DFT results

We ran HSE06 hybrid DFT on substitutional Ta on the Si site in amorphous silicon-oxygen (33.3 at.% Si and 66.7 at.% O) (site-to-site average) (remark: this method failed its lab check; a learned potential made the glass; HSE06 spreads holes too much in silica) and found that its effective U for charge state 0 is 1.42 eV.

We ran r²SCAN + spin-orbit coupling on Hg1 Na4 Sb2 (R-3m) and found that its SOC-corrected r2SCAN band gap is 0.80 eV.

When holes in half-Heusler TiPdSn (F-43m) is calculated with r²SCAN + spin-orbit coupling (remark: The undoped crystal's own electrons and holes change the coefficient by 10 μV/K or more up to 10¹⁹ per cm³ at 600 K and up to 10²⁰ at 900 K, and the second set's often at heavier doping and lower temperature too. Those values, of which some even have their sign reversed, hang on the gap, and on giving electrons and holes the same relaxation time. HSE06 gives these bands a gap of 0.71 eV), the max. power factor/τ (T = 300 K) is 16 ×10¹⁰ W/(m K² s), the max. power factor/τ (T = 600 K) is 48 ×10¹⁰ W/(m K² s) and the max. power factor/τ (T = 900 K) is 79 ×10¹⁰ W/(m K² s).

When chalcopyrite LiInTe2 (I-42d) is calculated with a fit to the RPA's screening (on r²SCAN's bands), the range-separation parameter of the model dielectric function is 1.09 Å⁻¹.

When SrIn2SnO6 (R-3) (-0.5% biaxial strain in the (0001) plane) is calculated with DFT-LDA, the calculated bandgap is 2.3 eV.

We ran r²SCAN+rVV10 on Tl4ThSe4 (C2/m) and found that its n-type DOS effective mass is 2.4 m₀, its CB effective density of states at 300 K is 9.6e+19 cm^-3, its spacing of the two lowest CBs is 0.19 eV, its mh is 0.84 m₀, its density of states effective mass of holes is 0.85 m₀ and its 300 K effective density of valence-band states NV is 2e+19 cm^-3.

When a (100) slab of chalcopyrite ZnSnAs2 (I-42d) is calculated with r2SCAN meta-GGA, the surface energy per unit area is 0.7 J m-2.

We ran SevenNet-0 (machine-learned potential) on Ir1 Mo1 Nb1 Ti1 (F-43m) and found that its vL (polycrystal) is 4.958 km/s, its polycrystalline shear wave velocity is 1.627 km/s and its Debye temperature from elastic wave velocities is 219.4 K.

We ran r²SCAN+rVV10 on a-Si-Al-Zr-Ca-O-N (cation ratio Si:Al:Zr:Ca = 54:31:8:7, N/(N+O) = 0.48) (remark: a learned potential made the glass) and found that its density is 3.129 g/cm³, its Young's modulus E is 152.308 GPa, its average cation coordination number is 4.402, its bond length averaged over all bonds is 1.875 Å and its formation energy per atom is -2.170 eV atom⁻¹.

When Y9Al3N2 (P-3m1) is calculated with r2SCAN meta-GGA, the magnetic ordering temperature in the mean-field approximation is 22 K and the asymptotic Curie temperature is 22 K.

We ran HSE06+BSE on 1:2 ordered perovskite Ba3MgTa2O9 (under 6 GPa) (remark: doubtful: the reference from which the result counts may be unsound) and found that its lowest direct exciton binding energy is 0.594 eV.

We ran r2SCAN meta-GGA on Mo1 Ta1 Ti1 W1 (F-43m) and found that its average DOS within approximately ±0.2 eV of the Fermi level is 1.176 states/eV per atom, its ⟨vF⟩ is 5.269 10⁵ m/s, its shear modulus (VRH average) is 54.42 GPa, its E_Hill is 150.7 GPa, its C11 is 302.4 GPa and its C12 is 175.9 GPa.

We ran r2SCAN meta-GGA on Ge1 O8 Zr3 (I-42m) and found that its static relative permittivity is 23.

We ran r2SCAN meta-GGA on Ca2MgScSe4 (P2/m) and found that its (ρλ)_max (worst transport axis) is 33.5 ×10⁻¹⁶ Ω m².

We ran r2SCAN meta-GGA on Au6 Ca2 La1 (P6/mmm) and found that its electric field gradient Vzz at Ca is 0.18 ×10²¹ V/m², its η of the EFG at Ca is 0.00, its unsigned quadrupole coupling constant (QCC) of Ca is 0.175 MHz, its position of the highest-frequency peak in the calcium NQR spectrum is 0.037 MHz, its electric field gradient Vzz at La is 2.88 ×10²¹ V/m² and its η of the EFG at La is 0.00.

We ran HSE06 hybrid DFT on I1 Sb1 Sr2 (R-3m) and found that its calculated lowest direct bandgap is 2.01 eV, its calculated energy gap including spin-orbit interaction is 1.52 eV and its calculated minimum vertical band gap in the presence of SOC is 1.86 eV.

When Ba2 Mn1 O6 Ti1 (R-3m) is calculated with r²SCAN+U, the highest lattice vibrational frequency is 735 cm-1, the mean vibrational frequency is 327 cm-1, the ΘD from the first moment of the phonon DOS is 628 K, the width of the largest phonon bandgap is 0 cm-1, the zero-point energy correction is 60.9 meV/atom and the constant-volume specific heat capacity at 298 K is 0.418 kJ/(kg K).

We ran r²SCAN+rVV10 on Cl6 In1 Pu2 (P-31m) and found that its formation energy is -2.1 eV atom⁻¹.

When ScSe on Ge(110) is calculated with r²SCAN with HSE06 band edges (remark: this method failed its lab check), the n-SBH is 0.67 eV and the p-SBH is -0.01 eV.

Experiment gives WN (P-6m2) a volume of 10.23 Å³/atom (diffraction). When WN (P63/mmc) is calculated with PET-OMat-S (machine-learned potential), the V/N is 10 Å³/atom.

We ran r²SCAN+rVV10 on Ag1 As1 Sn1 Te3 (P2_1/m) and found that its distance to the convex hull is 70 meV/atom, its cohesive energy is 2.94 eV atom⁻¹, its density is 6.70 g/cm³ and its formation energy with SOC is -0.064 eV atom⁻¹.

When substitutional N on the S site in Be2 S3 Zn1 (Fdd2) (at (0.02, 0.42, 0.62) on the 16b Wyckoff position) is calculated with HSE06 hybrid DFT (remark: further charges may be stable), the (-1/+1) defect level above the top of the valence band is 0.37 eV and the (-1/+1) defect level below the bottom of the conduction band is 3.73 eV.

We ran vdW-DF3-opt1 on As3 Cs1 Mg4 (P4/mmm) and found that its V/N is 26 Å³/atom.

When K3Nd(PO4)2 (P21/m) is calculated with r2SCAN meta-GGA, the oxygen 2p occupation number per atom is 5.1 and the normalized first moment of the occupied O 2p projected density of states about the VBM is -2.42 eV.